Values from experiment

composition & method & cell volume \\
\hline
KCeS2 (delafossite, rhombohedral, R-3m, hexagonal axes, Z = 3, 0.072 K, hexagonal setting, neutron powder diffraction) & experiment & 337.4 Å³, or 28.12 Å³ per atom \\
Sr3Hg2 (U3Si2 type, P4/mbm, 10 atoms per cell) & experiment & 359.3 Å³, or 35.93 Å³ per atom \\